Sr2Al6O11 (Pnnm), point defect Si(Al), 8h site at (0.12, 0.29, 0.21) by DD-RSH-CAM → (+1/-1) defect level above the top of the valence band 7.03 eV, (+1/-1) defect level below the bottom of the conduction band 1.10 eV
monolayer HfS2 stacked on monolayer InSe by r2SCAN+rVV10 → interlayer adhesion energy 12.8 meV Å⁻², interlayer distance d 3.37 Å, interface dipole (ID) 0.0494 eV
FrGaO2 (I-42d), -3.6% (001) biaxial strain by SG4 → one-third of the trace of the high-frequency dielectric tensor 3.844, directionally averaged long-wavelength refractive index 1.960, birefringence n∥ − n⊥ relative to the optic axis 0.002
W3Ir5 (Cmmm) by DFT (r2SCAN) → absorption cross section per unit volume of a small sphere in water from 400 to 700 nm 8.5 μm²/μm³, absorption cross section per unit volume of a small sphere in water from 700 to 1350 nm 2.8 μm²/μm³
BaFBr (Pnma) by hybrid DFT (HSE06) → computed energy band gap 6.00 eV [experiment: BaFBr (P4/nmm): band gap 8.3 eV (excitation spectrum threshold)]
Sr2YAgCu2O7 (Ima2) by hybrid DFT (HSE06) → computed energy band gap 0.00 eV
Gd4O5 (I4cm) by DFT (r2SCAN) → computed minimum direct energy gap 0.52 eV
Pt8Te7Se (R3m) by vdW-DF-cx (remark: doubtful: it includes the strain energy of another functional's geometry) → E_mix (ref. PtTe and PtSe, both R-3m) 2.543 meV/atom
RbCoFe2Br8 (P1) by r2SCAN+U+rVV10 → number of 4p electrons per bromine atom in filled states 5.5, Br 4p-band center vs. VBM (occupied states) -2.30 eV
Tm3Ni6Ga2 (Im-3m) by DFT (r2SCAN) → energy below which phonons contribute half of the electrical resistivity at 77 K 14 meV
C19H15N3O2 (P-1) by r2SCAN+rVV10 → number of 2p electrons per carbon atom in filled states 2.7, C 2p-band center vs. VBM (occupied states) -5.46 eV, number of 1s electrons per hydrogen atom in filled states 0.7, H 1s-band center vs. VBM (occupied states) -6.10 eV, number of 2p electrons per oxygen atom in filled states 4.0, O 2p-band center vs. VBM (occupied states) -5.40 eV
Sr2Cu2Cl7 (C2/m) by r2SCAN+rVV10 → E_f -1.83 eV/atom
Bi2S6O21 (P-1), point defect Pb(Bi), 2i site at (0.08, 0.09, 0.26) by r2SCAN with HSE06 band edges (remark: further charges may be stable) → acceptor ionization energy (0/-1) 1.81 eV, (0/-1) defect level below the bottom of the conduction band 4.14 eV
RbLiPm2Se4 (Cmcm) by r2SCAN+rVV10 (remark: 4f levels left out) → energy above the convex hull 0.0 meV/atom, mass per unit volume 5.15 g/cm^3
CsBaAs3 (C2/m) by hybrid DFT (HSE06) → computed energy band gap 1.08 eV
rhombohedral MgPSe3(0001) grown on cubic GaN(111)A by r2SCAN+rVV10 with HSE06 band edges → hole barrier from MgPSe3 into GaN 1.49 eV, electron barrier from GaN into MgPSe3 1.49 eV
Pt8Ag (P-31m), (0001)-oriented surface, 13.6 Å thick film by DFT (r2SCAN) → work function φ 5.73 eV
Dy2O3 (P-3m1), on the lattice of Pm2O3 by hybrid DFT (HSE06) → magnetic moment 2.00 Bohr magnetons per atom
Mg4ZrN4 (P-1), point defect Al(Zr) by r2SCAN with HSE06 band edges → emission linewidth at 300 K for electron capture by the 0 charge state 0.49 eV
Ba2YTi3O8 (P4/mmm) by hybrid DFT (HSE06) → computed energy band gap 0.00 eV
Na5Ce2F12 (C2/m) by r2SCAN+U → volume per atom 13.7 Å³ per atom
BaZn2N2 (Pnma) by DFT (r2SCAN) → E_f -0.29 eV/atom
Cu2ZnSiTeS3 (Cm), S on Te's site, in the growth that favours it most by r2SCAN with HSE06 band edges (remark: Its formation energy is below zero at every Fermi level, so either the crystal takes up this defect in bulk, or a competing phase that would limit it isn't listed) → formation energy at the VBM for charge state 0 -0.14 eV
MoSnSb (Fddd) by DFT (r2SCAN) → resistivity × MFP, worst axis 30.0 ×10⁻¹⁶ Ω m²